First-principles data

At the r²SCAN level, orthorhombic KCuS in Pnma shows a rigidity modulus of 5 GPa and an elastic modulus (E) of 14 GPa. According to r2SCAN+rVV10, AgMg2GeSe4 in I-42m has a n(Ag 4d) per atom summed over filled states of 9.8, a normalized first moment of the occupied Ag 4d projected density of states about EF of -4.22 eV, a n(Ge 4s) per atom summed over filled states of 1.7, a normalized first moment of the occupied Ge 4s projected density of states about EF of -8.58 eV, a n(Ge 4p) per atom summed over filled states of 2.0 and a n(Se 4p) per atom summed over filled states of 5.0. According to r²SCAN, tetragonal ScTiFe2 in P4/mmm has a Curie point temperature of 1190 K, a TMF of 1630 K and a Curie-Weiss temperature θCW of 1630 K. According to GGA-PBEsol, IrB in P63/mmc has a minimum optical phonon frequency ω_min at the Γ point (imaginary modes negative) of 163.1 cm⁻¹. According to GGA-PBEsol, the (1 0 0) tetragonal In3PAs2 surface in I-4m2 (8.5 Å thick film) has a surface ionisation energy of 5.0 eV. According to r²SCAN, rhombohedral ZnSn(BO3)2 in R-3 (for T = 600 K) has a force from third-order IFCs as % of that from second-order IFCs at classical thermal displacements of 18, a 4ph percentage of the scattering rate of heat-carrying modes of 14 and a percentage of κ_lat carried by phonon coherences of 9. According to r2SCAN with HSE06 band edges, interstitial H in Sc2O2S in P63/mmc has a (+/−) transition level above the valence band of 1.69 eV and a (+/−) transition level below the conduction band of 1.50 eV. At the r2SCAN+rVV10 level, monoclinic K3Tb2ErS6 in C2/m (remark: 4f levels left out) shows an energy above the convex hull of 1 meV/atom and a calculated density of 4.33 g cm⁻³. According to HSE, Sr3Th2NpN6 in C2/m has a computed VBM–CBM gap of 1.3 eV. At the r2SCAN+rVV10 level, monoclinic C18H18N2O in P2_1 shows an energy above the convex hull of 181 meV/atom, a cohesion energy of 5.02 eV atom⁻¹ and a calculated density of 1.32 g cm⁻³. At the GGA-PBEsol level, the neutral point defect V_In (next to 6 As) in trigonal In3As2Sb in P-3m1 (24-atom supercell, referenced to the pure elements) shows a ΔEf of 1.6 eV. At the r²SCAN level, a dilute solid solution of aluminum in tetragonal Cu2HgSnS4 in I-42m (remark: it replaces Sn; with a chemical potential of -0.51 eV for the replaced atom) shows a ΔH_sol (elemental solute reference) of -2.32 eV. According to r²SCAN, Ti2S3 in P-31c has a bare intraband plasma frequency ħω_p of 2.50 eV, a minimum unscreened plasma energy over polarizations of 1.11 eV, a lowest plasmon frequency of 8.25 eV, a solar absorptivity of the opaque material of 58 %, a VLT (10 nm film) of 49 % and a bandwidth of hyperbolic dispersion of 0.00 eV. According to r2SCAN+rVV10, amorphous Y0.39Hf0.38La0.23O0.759N0.621 (remark: a learned potential made the glass; this method failed its lab check; its conductivities tend to be low) has a harmonic (Allen-Feldman) thermal conductivity at 100 K of 0.417 W m⁻¹ K⁻¹, a harmonic (Allen-Feldman) thermal conductivity at 150 K of 0.545 W m⁻¹ K⁻¹, a harmonic (Allen-Feldman) thermal conductivity at 200 K of 0.635 W m⁻¹ K⁻¹, a harmonic (Allen-Feldman) thermal conductivity at 250 K of 0.697 W m⁻¹ K⁻¹, a harmonic (Allen-Feldman) thermal conductivity at 400 K of 0.791 W m⁻¹ K⁻¹ and a harmonic (Allen-Feldman) thermal conductivity at 500 K of 0.818 W m⁻¹ K⁻¹. At the r²SCAN level, tetragonal Pd in I4/mmm shows a shortest Pd–Pd distance of 2.70 Å. At the HSE level, orthoferrite YbFeO3 in Pnma shows a computed smallest direct gap of 3.66 eV. In experiments on it, the optical gap is 2.1 eV (orthorhombic). According to r²SCAN, tetragonal VWMo2 in P4/mmm has a small-sphere absorption in water over the 400–700 nm range of 10 μm²/μm³ and a small-sphere absorption in water over the 700–1350 nm range of 4.0 μm²/μm³. At the r2SCAN+U level, orthorhombic NiSe2O5 in Pbcn shows a n(Ni 3d) per atom summed over filled states of 8.2, an occupied Ni 3d band center relative to the valence band maximum of -2.73 eV, a n(Se 4p) per atom summed over filled states of 2.0, an occupied Se 4p band center relative to the valence band maximum of -5.20 eV, a n(O 2p) per atom summed over filled states of 4.8 and an occupied O 2p band center relative to the valence band maximum of -3.22 eV. According to r²SCAN, trigonal Zr2O in P-3m1 has an E_f of -1.9 eV atom⁻¹. At the r2SCAN+rVV10 level, tetragonal SrSiAs2 in I-42d shows a mean atomic volume of 25 Å³ per atom. At the r²SCAN level, a self-trapped electron in Ca3InP3 in Pnma (remark: no self-trapped carrier was found) shows an energy gain upon self-trapping of 0.00 eV. At the HSE level, monoclinic LiNd2RhO6 in P2_1/c (remark: 4f levels left out) shows a computed smallest direct gap of 1.39 eV. According to r²SCAN, YSn5 in Cmmm has a computed VBM–CBM gap of 0.0 eV. According to r²SCAN, amorphous 42.9Al2O3-49.6SiO2-7.5B2O3 (mol%) (remark: a learned potential made the glass) has a static relative permittivity of 5.903. According to r2SCAN+rVV10, monoclinic B2ONH in C2/m has a rigidity modulus of 28 GPa and an elastic modulus (E) of 70 GPa. At the r²SCAN level, monoclinic HfTiNb in C2/m shows a R at λ = 450 nm of 51 %, a R at λ = 550 nm of 53 %, a R at λ = 633 nm of 58 % and a R at λ = 650 nm of 59 %. At the GGA-PBEsol level, orthorhombic Ta6Ni3Pt in Amm2 (remark: doubtful: it relaxed to a cell whose proportions differ from the given one's by over 8%) shows a density of states within about 0.4 eV of the Fermi energy of 0.803 states/eV per atom, a highest Gamma-point phonon wavenumber of the calculated cell of 208.8 cm⁻¹ and a ΔE_mix vs. I4/mmm Ta3Ni2 and I4/mmm Ta3Pt2 of -0.421 meV/atom. According to r²SCAN, monoclinic La3Ni4Ga2 in C2/m has a relative change in cell parameter a (%) for a relative volume change of 1% of 0.48, a percentage b-axis strain at 1% volumetric strain of 0.25 and a percent expansion of the c axis for 1% volume expansion of 0.26. According to r2SCANh, GeSi4C4Sn in I-4 has a computed VBM–CBM gap of 1.8 eV. According to r2SCAN and HSE06, tetragonal PtVO4 in I4_1md has a C11 of 498 GPa, a C12 of 46.1 GPa, a C13 of 201 GPa, a C33 of 512 GPa, a C44 of 119 GPa and a C66 of 34.5 GPa. At the GGA-PBEsol level, tetragonal SrRhGe3 in I4mm (at 10 GPa) shows a mean atomic volume of 18 Å³ per atom. According to r2SCAN+rVV10, Ca2Ge in Pnma has a mean atomic volume of 27 Å³ per atom. In the lab, Ca2Ge (P63mc) shows a volume of 31.39 Å³/atom (diffraction).